Compound, Symmetry, Case, Theory, Remark, Result, experimental value
manganese(IV) oxide, "R3̄m, rhombohedral", -, r2SCAN+U+rVV10, -, μ_Mn 2.70 μ_B; μ_O -0.04 μ_B, "MnO2 (rutile, P42/mnm): ordered moment 2.34 μB (for Mn, neutron scattering)"
MgCaTe₂, "R3̄m, rhombohedral", holes in the valence band, r2SCAN+SOC, -, absolute Seebeck coefficient S(T = 300 K) at doping level N = 1e+18 cm⁻³ 446 μV/K; absolute Seebeck coefficient S(T = 300 K) at doping level N = 1e+19 cm⁻³ 260 μV/K; absolute Seebeck coefficient S(T = 300 K) at doping level N = 1e+20 cm⁻³ 117 μV/K; absolute Seebeck coefficient S(T = 300 K) at doping level N = 1e+21 cm⁻³ 31 μV/K, -
HfTiIr2Sb2, Pm, -, DFT-r2SCAN, -, "antimony 5s occupation number per atom 1.5; antimony 5s band centre (filled states only, valence band top at zero) -10.20 eV; antimony 5p occupation number per atom 3.6; antimony 5p band centre (filled states only, valence band top at zero) -3.76 eV", -
CdBeS2, P-4m2, electrons, r2SCAN+SOC, -, absolute Seebeck coefficient S(T = 900 K) at doping level N = 1e+18 cm⁻³ -465 μV/K; absolute Seebeck coefficient S(T = 900 K) at doping level N = 1e+19 cm⁻³ -271 μV/K; absolute Seebeck coefficient S(T = 900 K) at doping level N = 1e+20 cm⁻³ -109 μV/K, -
TaTiSi, "Fddd, orthorhombic", -, DFT-r2SCAN, -, interband ε_2 at 0.5 eV 50; interband ε_2 at 0.75 eV 35; interband ε_2 at 1 eV 29; interband ε_2 at 1.25 eV 26; interband ε_2 at 1.5 eV 24; interband ε_2 at 2 eV 23, -
PbAgNaBr₄, "Imma, orthorhombic", -, r2SCAN+rVV10, -, ⟨q_Bader⟩(Na) 0.87 e; ⟨q_Bader⟩(Ag) 0.52 e; ⟨q_Bader⟩(Pb) 1.19 e; ⟨q_Bader⟩(Br) -0.64 e, -
lanthanum tribromide, "R3̄, rhombohedral", no spin, DFT-r2SCAN, -, calculated energy band gap 4.47 eV, LaBr3 (P63/m): band gap 5.9 eV
SnCSi₆, "Pmm2, orthorhombic", -, LDA+SOC, doubtful: it includes the strain energy of another functional's geometry, ΔH_mix relative to SnSi₃ (Pmmn) and CSi₃ (Pmmn) 123.4 meV atom⁻¹, -
ReMgPb₂O₆, "Fm3̄m, cubic", -, DFT-r2SCAN, -, DOS(E_F) (with SOC) 0.33 per eV per atom, -
Ca3TeO6, R-3, at 300 K, DFT-r2SCAN, -, phonon frequency below which 50% of the heat is carried for a grain size of 100 nm 80 cm^-1; phonon frequency below which 90% of the heat is carried for a grain size of 100 nm 280 cm^-1, -
indium antimonate, "P2₁/c, monoclinic", Sbᵢ, DFT-HSE06, further charges may be stable, trap level E_t − E_v (2+/3+) 2.53 eV; trap depth E_c − E_t (2+/3+) 0.21 eV; trap level E_t − E_v (+/2+) 2.64 eV; trap depth E_c − E_t (+/2+) 0.10 eV, -
amorphous Lu0.6Hf0.4O1.24N0.31 on Ge7Sn, -, -, DFT-r2SCAN, a learned potential made the glass; this method failed its lab check, gate dielectric density 9.403 g/cm^3; relative permittivity of the insulating film at optical frequencies 4.305, -
La3SnO, C2/m, -, r2SCAN+rVV10, -, L* value 74; a* value -1; CIELAB b* 2; chroma C* 2, -
Y₃GeO₇, "C222₁, orthorhombic", -, r2SCAN and HSE06, -, highest polar longitudinal optical phonon frequency 733 cm^-1, -
Rh₅Y₂As₂, "P4/mmm, tetragonal", "Ag_Rh (14-fold site), 1 in 20", DFT-PBEsol, -, substitution energy 0.05 eV, -
VAu₃S₃Se, "R3m, rhombohedral", -, vdW-DF3-opt1, -, heat of formation -0.27 eV atom⁻¹, -